First-principles data

formula, space group, case, functional, remark, calculated direct band gap [eV], experiment
GaB₂P₃, I4̄m2, -, PBE, -, 0.527, -
GaS, -, "two-dimensional (2D) nanosheet, uniaxial strain of -1.5% in the sheet plane, transverse to the shortest primitive vector", HSE06@PBE, -, 4.012, -
Li₃Sb, Fm3̄m, sheared by +5.4% between the [001] and [110] axes, HSE06@PBE, -, 2.669, "Li3Sb (Fm-3m): smallest direct gap 3.1 eV (film, optical)"
zincblende AlP, F4̄3m, in the unit cell of GaP, TASK, -, 4.789, "unstrained AlP (F-43m): smallest direct gap 3.6 eV (298 K, at zone centre)"
K₂SnF₆, P3̄, -, r2SCAN, -, 6.309, -
NaInSe₂, R3̄m, -1.2% (0001) biaxial strain, HSE06@PBE, -, 2.083, -
calcite-type CdCO₃, -, at a pressure of 6 GPa, GLLB-SC, -, 6.228, -
CaH₂, Fm3̄m, "(110) slab, 11.4 Å thick film", LDA, -, 0.378, -
Ga₂PAs, P3m1, -, HSE06@PBE, -, 1.617, "GaP0.5As0.5 (alloy, F-43m): smallest direct gap 2.04 eV (polycrystal, 1e+17 carriers per cm³, 300 K, electroreflectance)"
GeBi₃SbTe₇, P3m1, -, HSE06@PBE, "doubtful: the step to a band edge, which was taken from another method's bands, may not hold here", 0.530, -
AuNaTe4, P2/c, at 4 GPa, HSE06@PBE, -, 0.937, -
NaCl-type SrSe, -, -, HSE06@PBE, -, 3.725, "smallest direct gap 4.47 eV (single crystal, optical spectra)"
zincblende ZnS, -, +0.75% uniaxial deformation along [111], PW91, -, 2.166, "unstrained ZnS (sphalerite, F-43m): band gap 3.6 eV (at Γ)"
SrMg2As2, P-3m1, -, HSEsol, -, 2.309, -
Ge₃Si₁₃, Pm, "+1.5% (001) biaxial strain, out-of-plane dimension fixed", PBE0@PBE, -, 1.841, -
PbSnSTe, C2/m, +1% uniaxial deformation along [010], HSE06, -, 0.515, -
CuI, Cmcm, -, revPBE, -, 0.960, CuI (F-43m): band gap 2.95 eV
zincblende AlAs, F4̄3m, "ε = +1.6% along [001], all other strain components zero", PBEsol, -, 1.744, "unstrained AlAs (zincblende, F-43m): smallest direct gap 3.14 eV (300 K, transmission)"
ScAlN₂, P4̄m2, -, PBE0, -, 4.998, -
In₃As₂Sb, I4̄m2, -, PBE0, "doubtful: the run may have ended in a false, metastable or unconverged electronic or spin state", 0.261, -
antifluorite Be₂C, -, -0.8% uniaxial deformation along [111], PBEsol, -, 4.055, -
Tl3AsSe2S, Cm, -, HSE06@PBE, -, 0.778, -
cristobalite-type BAsO₄, -, -, PBE0@PBE, -, 7.479, -
half-Heusler LiZnAs, F4̄3m, "-3% (001) biaxial strain, out-of-plane dimension fixed", LDA, -, 1.023, "unstrained LiZnAs (F-43m): band gap 1.51 eV (300 K, optical absorption edge)"
NaZnAs, P4/nmm, in the unit cell of NaFeAs, HSE06, -, 1.728, -
2H-SiC, -, +2% (0001) biaxial strain, GW (G₀W₀@PBE), -, 4.702, "unstrained SiC (3C, F-43m): smallest direct gap 6.0 eV (298 K)"
antifluorite Na₂O, -, at a pressure of 10 GPa, HSE06@PBE, -, 4.177, -
rock-salt SrO, Fm-3m, "+1% biaxial strain in the (111) plane, other dimensions held", GLLB-SC, -, 6.982, "unstrained SrO (NaCl type, Fm-3m): smallest direct gap 5.79 eV (single crystal, 2 K, direct gap at X point)"
AlB₃N₄, P4̄3m, -, PBE0@PBE, -, 5.633, -
BeO, F4̄3m, -, HSE06@PBE, -, 9.551, "BeO (wurtzite, P63mc): band gap 10.6 eV"
BaGeF₆, R3̄m, -, B3LYP, -, 8.519, -
RuSe₂, Pa3̄, -, PBE, -, 0.605, -